Simulation summary

According to HSE, ZnGaSnAs3 (Imm2) has a theoretical Eg (direct) of 0.501 eV and a harmonic mean of the directional hole effective masses of 0.085 m_0. According to r²SCAN, AlInN₄Sc₂ (P3m1) (at 8 GPa) has a wavenumber of the lowest-lying optical phonon at the Brillouin zone centre (negative if imaginary) of 135.0 1/cm, a lattice thermal conductivity (κxx + κyy + κzz)/3 at 300 K of 23.15 W m-1 K-1, a lattice thermal conductivity perpendicular to the c axis at 300 K of 20.49 W m-1 K-1, a lattice contribution to the c-axis thermal conductivity at 300 K of 28.48 W m-1 K-1 and an average κL at 300 K (isotopically pure) of 23.18 W m-1 K-1. According to r²SCAN, CuNiV₂ (P4/mmm) has a reflectance dip wavelength of 540 nm and a reflectance at the dip of 51 %. At the HSE level, As₂PSn₃ (C2/m) shows a theoretical band gap of 0.60 eV. At the r²SCAN level, Co₂CuNi₂ (P3̄m1) shows a bulk elastic modulus of 207 GPa. At the r²SCAN+U level, CuCoGaF6 (P-31c) shows a F-site Vzz of -8.68 ×10²¹ V/m² and a (Vxx − Vyy)/Vzz at the F site of 0.69. At the PET-OMat-S (machine-learned potential) level, WV (Pm-3m) (remark: without LO-TO splitting) shows a highest optical phonon frequency at Γ of 280 1/cm. At the GGA-PBEsol level, MgHg3O4 (Pmmm) shows a wavenumber of the lowest-lying optical phonon at the Brillouin zone centre (negative if imaginary) of -49.76 1/cm. At the r²SCAN level, Mg₅Zr (C2/m) shows a free-carrier plasma frequency of 4.20 eV, a root mean square (RMS) electron velocity on the Fermi surface of 5.75 ×10⁵ m/s, a resistivity–mean free path product (ρλ) of 17.2 ×10⁻¹⁶ Ω m², a lowest plasma frequency ωp of 3.44 eV, a largest intraband plasma frequency of 4.86 eV and a ρλ product along the best axis of 11.8 ×10⁻¹⁶ Ω m². At the r²SCAN level, BaFS₂Sc (P4/mmm) (at 300 K) shows a phonon frequency below which 50% of the heat is carried of 122 1/cm and a phonon frequency below which 90% of the heat is carried of 284 1/cm. At the r²SCAN+rVV10 level, Bi₅HfY₃ (P6₃/mcm) shows a resistivity × MFP, worst axis of 58.0 ×10⁻¹⁶ Ω m². At the r²SCAN+rVV10 level, GeBrF (Pnma) shows a bulk elastic modulus of 16 GPa. At the r²SCAN+rVV10 level, AlCr₃Mn₂S₈ (R3̄m) shows a theoretical band gap of 0.93 eV. At the r²SCAN+rVV10 level, CuFrPuSe₃ (Cmcm) shows an effective hole mass along the crystallographic c axis of 0.94 m_0 and an a-axis hole mass mh,a of 6.0 m_0. At the r²SCAN level, HfIr₅Ti₄ (P4/mmm) shows a CIELAB lightness of 79, a CIELAB a* of -2, a CIELAB b* (+ yellow, − blue) of 1 and a CIELAB chroma C* of 2. At the GGA-PBEsol level, MgO₆Pd₃ (Cmmm) shows a bulk elastic modulus of 192 GPa. According to r²SCAN, In₂Pd₅Pt₅ (C2/m) has a 4d-projected local density of states at the Fermi level per eV per palladium atom of 0.74, a 5d-projected local density of states at the Fermi level per eV per platinum atom of 1.03, a 5s-projected local density of states at the Fermi level per eV per indium atom of 0.081 and a 5p-projected local density of states at the Fermi level per eV per indium atom of 0.16. According to r²SCAN+rVV10, C₁₂H₈CoN₄O₂ (P2₁/c) has a distance between the nearest carbon and hydrogen atoms of 1.08 Å, a distance between the nearest carbon and oxygen atoms of 1.28 Å, a distance between the nearest carbon and nitrogen atoms of 1.32 Å, a shortest C–C bond length of 1.38 Å and a distance between the nearest cobalt and oxygen atoms of 2.05 Å. At the r²SCAN level, ScCo2P2 (I4/mmm) shows a free-carrier plasma frequency of 3.13 eV, a root mean square (RMS) electron velocity on the Fermi surface of 3.85 ×10⁵ m/s, a resistivity–mean free path product (ρλ) of 20.8 ×10⁻¹⁶ Ω m², a lowest plasma frequency ωp of 3.00 eV, a largest intraband plasma frequency of 3.39 eV and a ρλ product along the best axis of 19.7 ×10⁻¹⁶ Ω m². At the r²SCAN+SOC level, monoclinic ZrO2 (P21/c) shows a valence-band spin-splitting energy of 0.00 meV, a linear spin-splitting coefficient for holes of 0.00 eV Å, a spin splitting of the conduction band of 0.00 meV and a spin-splitting parameter α of the conduction band of 0.00 eV Å. At the r²SCAN level, NSr₂ (R3̄m) shows a plasma frequency of 2.6 eV, an rms Fermi velocity √⟨v_F²⟩ of 0.52 ×10⁶ m/s, a DOS at EF summed over both spin channels of 0.29 per eV per atom, an EPC constant λ of 0.08, a transport electron-phonon coupling constant of 0.05 and an energy below which phonons contribute 50% of the transport coupling constant λtr of 18 meV. According to r²SCAN, Cd₂In₃O₈Sc (R3̄m) has an average ε∞ of 4.273, a direction-averaged n(0) of 2.067 and a signed birefringence (nε − nω) of 0.004. At the r²SCAN+SOC level, holes in Cu2Ga2SeS3 (C2) (remark: The undoped crystal's own electrons and holes change the coefficient by 10 μV/K or more up to 10¹⁸ per cm³ at 900 K, and the second set's often at heavier doping and lower temperature too. Those values hang on the gap, and on giving electrons and holes the same relaxation time. r2SCAN usually makes a gap too narrow. HSE06 gives these bands a gap of 1.93 eV) shows a max. power factor/τ (T = 300 K) of 14 ×10¹⁰ W/(m K² s), a max. power factor/τ (T = 600 K) of 41 ×10¹⁰ W/(m K² s) and a max. power factor/τ (T = 900 K) of 62 ×10¹⁰ W/(m K² s). According to r²SCAN, InMnRh₂ (P4/mmm) has an absorption cross section per unit volume of a small sphere in water from 400 to 700 nm of 17 μm²/μm³ and an absorption cross section per unit volume of a small sphere in water from 700 to 1350 nm of 5.6 μm²/μm³. According to r²SCAN, AgAu₃Ca₂Ge₄ (P4̄m2) has an absorption cross section per unit volume of a small sphere in water from 400 to 700 nm of 24 μm²/μm³ and an absorption cross section per unit volume of a small sphere in water from 700 to 1350 nm of 5.4 μm²/μm³. At the r²SCAN level, BaIn₃Ir (I4mm) shows a CIELAB lightness of 76, a CIELAB a* of 5, a CIELAB b* (+ yellow, − blue) of 10 and a CIELAB chroma C* of 11. At the r²SCAN level, delafossite CuGaO₂ (R3̄m) (remark: without LO-TO splitting) shows a highest optical phonon frequency at Γ of 726 1/cm. In experiments on it, the highest zone-centre phonon is 729 cm⁻¹ (rhombohedral delafossite, Raman spectroscopy). According to r²SCAN+rVV10, a neutral Sb self-interstitial in Ca₈PSb₅ (I4̄) (28-atom cell) has a density of electronic states g(E) within roughly 0.4 eV on either side of the Fermi level of 0.391 states/eV per atom. At the r²SCAN level, amorphous Hf₀.₈Lu₀.₂OxNy (N/(N+O) = 0.5) (remark: a learned potential made the glass) shows a static relative permittivity of 23.6. According to r²SCAN+U, Cu₂F₈Mn (Fmm2) has a net magnetization of 0.00 μB per atom. According to r²SCAN+rVV10, the (112̄0) face of CdIn₄P₄Se (R3m) (terminated by CdIn₄P₄Se over CdIn₄P₄Se) has a surface formation energy of 0.77 J/m2. According to r²SCAN with HSE06 band edges, a vacant Sb site in half-Heusler CoHfSb (F4̄3m) has a ZPL position for electron capture by a center of charge +1 of 0.76 eV, a Franck–Condon relaxation energy on electron trapping by the +1 charge state of 0.09 eV, a peak emission energy Eem for electron capture at charge +1 (if radiative) of 0.67 eV and a FWHM at 300 K of the luminescence from electron capture by a centre of charge +1 of 0.16 eV.